Simulation summary

Calculations on BaPd3Ag2 (#191) with r2SCAN yield an electron phonon coupling lambda of 0.21, a three lowest branches share of lambda of 36 %, a superconducting temperature of 0.00 K, a superconducting temperature anisotropic of 0.00 K, a Sommerfeld coefficient with phonon enhancement of 5.5 mJ/(K² mol of formula units) and a states of both spins at Fermi level of 0.32 per eV per atom.
With r2SCAN, we obtain for ZrNi2Ga4 (#62) a mean Bader charge (Zr) of 1.51 e, a mean Bader charge (Ni) of -0.74 e and a mean Bader charge (Ga) of -0.01 e.
Calculations on the pseudocubic Si3P4 (110) surface (#215) (P termination above 2 Si) with r2SCAN yield a work function of 4.74 eV.
With r2SCAN+rVV10, we obtain for a randomly mixed alloy of In2Se2.778O0.222 (#169) an energy of formation of -0.72 eV/atom.
With rVV10, we obtain for HfZrS3Te (Cm) a lowest optical phonon at the zone centre (negative if imaginary) of 59.26 cm⁻¹.
With r2SCAN, we obtain for Co2ZnC (#166) a resistivity times mean free path along worst axis of 38.4 ×10⁻¹⁶ Ω m².
With r2SCAN, we obtain for AgZn3Al4 (C2/m) a resistivity times mean free path along worst axis of 9.60 ×10⁻¹⁶ Ω m².
Calculations on ScPt2Cd (#123) with PBEsol (remark: without LO-TO splitting) yield a top optical phonon of 284 cm-1.
With r2SCAN+rVV10, we obtain for La6CoBi2 (#38) a quadrupole coupling size (Bi) of 56.3 MHz and a highest NQR line (Bi) of 8.81 MHz.
Calculations on LiNbO3-type ZnSnO3 (#161) with r2SCAN yield a Fröhlich coupling α of the electrons of 1.18, a binding of the electrons' large polaron of 75.1 meV, a mass of the electrons' large polaron of 0.278 mₑ, a Fröhlich coupling α of the holes of 4.71, a binding of the holes' large polaron of 315.1 meV and a mass of the holes' large polaron of 13.091 mₑ.
With r2SCAN, we obtain for AlSb (#136) (uniaxial [110] strain of -1.5%) a lowest optical phonon at the zone centre (negative if imaginary) of 18.15 cm⁻¹, a mean lattice thermal conductivity at 300 K of 18.54 W/(m K), a lattice thermal conductivity across the c axis at 300 K of 15.91 W/(m K), a lattice thermal conductivity along the c axis at 300 K of 23.81 W/(m K) and a mean lattice thermal conductivity at 300 K with a single isotope of each element of 18.89 W/(m K). As measured, unstrained AlSb (F-43m) has a thermal conductivity of 57 W/(m K) (300 K, handbook value). As measured, unstrained AlSb (cubic, F-43m) has a thermal conductivity of 0.57 W/(cm K) (300 K). As measured, unstrained AlSb (zincblende, F-43m) has a thermal conductivity of 0.56 W/(cm K), or 56 W/(m K) (polycrystal, 300 K, large grain).
With AM05, we obtain for Sr2HfSnO6 (C2/m) a calculated band gap of 4.15 eV.
Calculations on the (211) surface of Cs2AuH2I (P4/mmm) with r2SCAN+rVV10 yield a surface energy of 0.27 J/m2.
Calculations on Hf2TiO6 (#136) with r2SCAN yield a hole Frohlich coupling of 3.23, a hole polaron binding of 285 meV, a hole polaron mass of 4.2 m_e and a mean longitudinal polar phonon of 84 meV.
With r2SCAN, we obtain for BaCo2AsP (I4mm) a net moment of 0.22 μB/atom.
With r2SCAN+U, we obtain for CsNiO2 (C2/c) a nearest neighbours (Ni–O) of 1.78 Å and a nearest neighbours (Cs–O) of 2.96 Å.